DFT-r2SCAN run on Ag2AuTlTiS4 (space group P-42m) finished: mean electronic relative permittivity = 6.326, long-wavelength refractive index (mean over directions) = 2.515
DFT-PBEsol run on KTlCu4Nb2S8 (space group Pm), -1% biaxial strain in the (100) plane finished: mean electronic relative permittivity = 6.704, long-wavelength refractive index (mean over directions) = 2.589
DFT-PBEsol run on Ag3 Sb1 Te3 (space group R3c) (remark: doubtful) finished: mean electronic relative permittivity = 19.45, long-wavelength refractive index (mean over directions) = 4.410
DFT-PBEsol run on NaCd2GaSe4 (sodium cadmium gallium selenide) (space group I-42m) (remark: doubtful) finished: mean electronic relative permittivity = 6.615, long-wavelength refractive index (mean over directions) = 2.572
DFT-PBEsol run on NaAgF2 (sodium silver fluoride) (space group P2_1/m) (remark: doubtful) finished: mean electronic relative permittivity = 3.364, long-wavelength refractive index (mean over directions) = 1.834
AM05 run on SrV2PdO8 (strontium vanadium palladium oxide) (space group P-3) finished: mean electronic relative permittivity = 5.844, long-wavelength refractive index (mean over directions) = 2.417, birefringence (extraordinary less ordinary index) = -0.284
HLE16 run on cubic boron monoarsenide, external pressure of 3 GPa finished: mean electronic relative permittivity = 9.040, long-wavelength refractive index (mean over directions) = 3.007, birefringence (extraordinary less ordinary index) = 0.000 [expt.: BAs (F-43m) at ambient pressure: refractive index = 3.04 (at 908 nm, Fabry-Perot interference)]
DFT-PBEsol run on SrAg6F8 (space group R-3), +1.5% uniaxial strain along [1-100] (remark: doubtful) finished: mean electronic relative permittivity = 4.156, long-wavelength refractive index (mean over directions) = 2.039